Simulation summary

formula	symmetry	system	experiment	functional	result
tetragonal Cu2CdHfSe4	I-42m	-	-	DFT (r2SCAN)	volume per atom 24 Å3/atom
Tl3TmU5O18	P-1	-	-	DFT (r2SCAN)	volume per atom 17 Å3/atom
tetragonal Co4Rh	I4/m	-	-	DFT (r2SCAN)	D_calc 9.66 g/cm3; formation energy with respect to competing phases 19 meV/atom; E_coh 4.86 eV atom⁻¹; DOS(EF) 0.75 per eV per atom
tetragonal KNa2SbS4(001) slab	I-42m	7.8 Å thick	-	HSE06@PBE	theoretical Eg (direct) 3.491 eV
cubic zinc selenide	-	biaxially strained by -1.6% in the (001) plane	unstrained ZnSe (F-43m): volume = 22.76 Å³/atom (diffraction)	DFT-PBEsol	volume per atom 22 Å3/atom
orthorhombic YRhGe2	Immm	-	-	DFT (r2SCAN)	bulk modulus (K) 122 GPa; shear modulus G 54 GPa; Young's modulus 142 GPa
cubic Mo3Au	Fm-3m	-	-	DFT-PBE	theoretical electronic band gap 0.0 eV
tetragonal TlPbF3	P4/nmm	-	-	r2SCAN+rVV10	net magnetization 0.0 μ_B/atom
hexagonal CsK4LiSb2	P63/mmc	gap: G0W0, wavelength: 589, thickness: 50	-	r2SCAN+rVV10	theoretical EP at the smallest direct gap 0.00 eV
tetragonal LuCuSe2	P-4n2	-	LuCuSe2 (trigonal, P-3): density = 7.35 g/cm³ (X-ray)	r2SCAN+D4	D_calc 7.54 g/cm3
orthorhombic Mg3Mn2Cr2Se7	Immm	-	-	r2SCAN+rVV10	volume per atom 20 Å3/atom
trigonal TbAl2Si2	P-3m1	-	-	r2SCAN, with faces that a learned potential relaxed and DFT didn't	formation energy of a 5 nm nanoparticle from MLIP-relaxed slabs (no DFT relaxation) -0.249 eV atom⁻¹